Simulation summary

Crystal  Space group  Case  Functional  Result  measured
orthorhombic Th3Cu4Sn4  Immm  -  DFT-PBEsol  density 10.08 g/cm3; D(EF) 0.38 per eV per atom  -
GdCo3Al2  P6/mmm  -  DFT-r2SCAN  density 7.23 g/cm3; atomisation energy per atom 4.52 eV atom⁻¹; D(EF) 0.729 per eV per atom  -
ReAlSi  Ibam  -  r2SCAN with spin-orbit coupling  E_inv (r2SCAN, negative for inverted bands) 0.64 eV  -
cubic Cs2TlAgF6  Fm-3m  -  r2SCAN+rVV10  density 6.12 g/cm3; atomisation energy per atom 3.60 eV atom⁻¹  -
trigonal Pt2Al3  P-3m1  +0.5% [0001] uniaxial strain  DFT-PBE  average DOS within approximately ±0.2 eV of the Fermi level 0.175 states/eV per atom; total energy per atom referenced to zero strain 0.312 meV per atom; uniaxial stress (tension positive) 1.274 GPa  -
rhombohedral GaGe2As  R3m  -  DFT-HSE06  computed VBM–CBM gap 0.94 eV  -
monoclinic MnV2O6  C2  -  DFT-HSE06  computed smallest valence-to-conduction band separation at the same k-point 3.21 eV  MnV2O6 (C2/m): smallest direct gap = 1.44 eV (powder, diffuse reflectance)
monoclinic SiBr2Cl  C2/m  -  r2SCAN+D4  density 2.84 g/cm3; E_compound − E_competing phases 14 meV per atom  -
rhombohedral Sb2SeCl  R-3m  -  r2SCAN+rVV10  volume 30.0 Å3/atom  -
rhombohedral NaCON  R-3c  -  DFT-r2SCAN  density 2.53 g/cm3; E_compound − E_competing phases -57 meV per atom; atomisation energy per atom 5.20 eV atom⁻¹  -
rhombohedral HfZrC  R3m  -  PET-OMAD-S (machine-learned potential)  lowest Γ-point phonon frequency excluding acoustic modes (imaginary reported as negative) 153.2 cm^-1  -
beta-SeO2  Pmc2_1  -  r2SCAN+rVV10  computed smallest valence-to-conduction band separation at the same k-point 4.39 eV  -